| compound | symmetry | system | expt. | theory | remark | result |
|---|---|---|---|---|---|---|
| AgGaSnSe₄ | I4̄ | - | - | r²SCAN | - | net spin moment 0.0 Bohr magnetons per atom |
| 1T-SnSe₂ | - | - | - | a calculation of effective masses (r²SCAN on HSE06+D3's structure, without spin-orbit coupling) | - | effective hole mass mh* along the direction of smallest mass 0.30 m_0; hole effective mass in the heaviest direction 1.45 m_0; splitting between the top two valence bands at the VBM 0.62 eV; minimum interband spacing to the next-higher band over near-edge electron states 3.51 eV; minimum splitting between the top two valence bands near the VBM 0.09 eV; mean m* of the heavier charge carrier (r²SCAN) 0.63 m_0 |
| BaSrTcO₄ | P4/nmm | - | - | r²SCAN+rVV10 | - | maximum atomic magnetic moment μ_max 1.49 μ_B; saturation magnetic polarisation Js 0.00 T; E(lowest non-FM order) − E(FM) -302 meV per magnetic atom |
| B2 ScRu | Pm-3m | - | Young's modulus 155 GPa (B2) | PET-OMAD-S (machine-learned potential) | - | Hill shear modulus 48.81 GPa; Young's modulus (Voigt–Reuss–Hill average) 131.3 GPa; C11 227.2 GPa; C12 98.07 GPa; C44 40.43 GPa; Poisson's ratio (Voigt–Reuss–Hill average) 0.345 |
| TlCl₂ | I4̄2m | - | - | r²SCAN+rVV10 | - | calculated band-gap energy 2.0 eV |
| FeAs2 | Pnnm | +3% uniaxial strain along [100], other dimensions held | unstrained FeAs2 (marcasite/loellingite type, Pnnm): band gap 0.2 eV (300 to 550 K, thermal gap, from slope Eg/2kT, resistivity vs temperature) | GW (G₀W₀@PBEsol) | - | calculated band-gap energy 0.4 eV |
| CaNi2Zn2 | I4/mmm | - | - | r²SCAN | - | cell volume per atom 16 Å^3/atom |
| Heusler TaNi₂Ga | - | - | - | LDA | - | DOS within ~0.2 eV of EF 0.526 states/eV per atom; mean Fermi velocity ⟨vF⟩ 3.792 10⁵ m/s |
| H₂S₃Cl₃F₃ | P1 | - | - | r²SCAN+D4 | - | cell volume per atom 19 Å^3/atom |
| La₃Ge₂Br₃ | C2/m | - | - | r²SCAN | - | cell volume per atom 30 Å^3/atom |
| MgHfO3 | R-3 | - | - | r²SCAN0 | - | net spin moment 0.0 Bohr magnetons per atom |
| Fe3V2SbO12 | Cc | - | - | r²SCAN+U | - | D_calc 5.09 g/cm^3; energy relative to the most stable decomposition products 43 meV atom⁻¹ |
| PdP₂ | C2/c | (100) slab | - | RPBE | - | H adsorption energy (RPBE) -0.75 eV; S adsorption energy (RPBE) 0.03 eV; RPBE adsorption energy difference E_ads(H) − E_ads(S) -0.78 eV |
| Li2PtSi3 | P63/mmc | - | - | r²SCAN | - | net spin moment 0.0 Bohr magnetons per atom |
| BP | P6₃/mmc | - | - | MS2 | - | DOS within ~0.2 eV of EF 0.240 states/eV per atom; mean Fermi velocity ⟨vF⟩ 10.69 10⁵ m/s; energy relative to wurtzite 1410 meV atom⁻¹ |
| CuZn2AlS4 | I-4 | - | - | r²SCAN | - | hole effective mass in the heaviest direction 1.825 m_0; splitting between the top two valence bands at the VBM 0.00 eV |
| MgNb2B6 | P6/mmm | - | - | r²SCAN | - | shear elastic modulus 182.9 GPa; elastic modulus (E) 432 GPa |
| LiLuO₂ | P2₁/c | compare: structure | - | LDA against the same structure | - | total energy in the local density approximation minus that of the lower structure in the attempt's report 18 meV atom⁻¹ |
| LiCa | P4/mmm | - | - | PBE | doubtful: the cell and its end members may not have kept one structure | mixing energy relative to Ca and Li in the Fm3̄m structure 11.61 meV atom⁻¹ |
| Pb₂OF₂ | P4₂/nmc | - | volume 19.02 Å³/atom (diffraction) | r²SCAN | - | cell volume per atom 19 Å^3/atom |
| ordered K₀.₂₅Li₀.₇₅F | Pm3̄m | - | - | PBEsol | - | θD^el 513.6 K |
| LuOs₂Si | R3̄m | - | - | PBE | - | formation energy per atom -0.4 eV per atom |
| Na4IrO4 | Pmmm | - | - | r²SCAN | - | net spin moment 0.0 Bohr magnetons per atom |
| MgAg₂SiS₄ | I4̄ | - | - | LDA | - | hole effective mass (harmonic mean over directions) 1.070 m_0 |